Within r2SCAN with HSE06 band edges, substitutional Li on the Mg site in magnesium tungsten nitride (Mg3WN4) (space group Pmn21) (site 2a: 0 0.16 0) (remark: further charges may be stable) is found to have a N_unpaired (q = 0) of 1 and a N_unpaired (q = -1) of 0.00.
Cl3 Nd5 O10 Te2 (space group C2/m) was studied in r²SCAN, where its electronic contribution to the dielectric constant equals 3.80, its ε_ion equals 13.8, its refractive index n equals 1.95, its optical anisotropy Δn equals 0.112, its R (below Eg) equals 0.103 and its clamped-ion polarisability equals 42.5 Å³ per formula unit.
Within HSE, barium scandium tantalum oxide (Ba2ScTaO6) (space group I4/m) (with the lattice vectors of Sr2ScTaO6) is found to have a calculated lowest direct bandgap of 4.758 eV. When unstrained Ba2ScTaO6 (Fm-3m) is measured, the band gap is 4.66 eV (powder, diffuse reflectance).
Within HSE06 with r2SCAN's spin-orbit shift, SnS on CdPSe3 is found to have a calculated band gap of CdPSe3 of 2.368 eV and a calculated band gap of SnS of 2.126 eV.
Within r2SCAN+rVV10, damaraite (Pb3O2(OH)Cl) is found to have an electron effective mass me* along the c direction of 0.45 mₑ, an electron m* (∥ a) of 0.54 mₑ and an electron effective mass along [010] of 0.68 mₑ.
Holes in Y4C7 (space group P21/c) was studied in r2SCAN with spin–orbit coupling (remark: The undoped crystal's own electrons and holes change the coefficient by 10 μV/K or more up to 10¹⁹ per cm³ at 300 K, up to 10²⁰ at 600 K and up to 10²⁰ at 900 K, and the second set's often at heavier doping and lower temperature too. Those values, of which some even have their sign reversed, hang on the gap, and on giving electrons and holes the same relaxation time. r2SCAN usually makes a gap too narrow. HSE06 gives these bands a gap of 0.33 eV), where its Seebeck coefficient S at T = 600 K and doping concentration 1e+18 cm⁻³ equals -38 μV/K, its Seebeck coefficient S at T = 600 K and doping concentration 1e+19 cm⁻³ equals 13 μV/K, its Seebeck coefficient S at T = 600 K and doping concentration 1e+20 cm⁻³ equals 139 μV/K and its Seebeck coefficient S at T = 600 K and doping concentration 1e+21 cm⁻³ equals 71 μV/K.
Si on Ga's site in GaAl3N4 (space group Cm) was studied in HSE, where its trap level Et − Ev (+/0) equals 4.84 eV and its trap depth Ec − Et (+/0) equals 0.05 eV.
Within r²SCAN, the Sr-Ag-Al compound SrAg2Al2 (space group I4/mmm) is found to have a PDOS(EF) of strontium 4d orbitals per eV per atom of Sr of 0.59, a PDOS(EF) of silver 4d orbitals per eV per atom of Ag of 0.068 and a PDOS(EF) of aluminum 3p orbitals per eV per atom of Al of 0.57.
NaIrO3 (space group Cmcm) was studied in r²SCAN, where its elastic shear modulus equals 57.1 GPa, its Young's modulus equals 146 GPa, its Poisson's ratio ν equals 0.28, its volumetric mass density equals 7.84 g cm⁻³, its hydrostatic bulk modulus equals 99.0 GPa and its elastic anisotropy index Aᵁ equals 2.4.
Within r2SCAN+U and HSE06, sodium cobalt chloride (Na2CoCl4) (space group Pnma) is found to have a static dielectric constant of 4.6.
As1 Pd8 Si2 (space group C2/m) was studied in r²SCAN, where its imaginary part of the dielectric constant due to interband transitions at 3 eV equals 12 and its imaginary part of the dielectric constant due to interband transitions at 5 eV equals 6.4.
the Y-Au-Ga compound YAuGa3 (space group I-4m2) was studied in r²SCAN, where its unscreened intraband plasma energy equals 4.47 eV, its smallest principal value of unscreened ħω_p equals 3.29 eV, its position of the lowest plasmon resonance equals 14.21 eV, its onset of interband transitions equals 0.33 eV, its solar absorptivity of the opaque material equals 40 % and its visible light transmission (VLT) through a 10 nm film equals 16 %.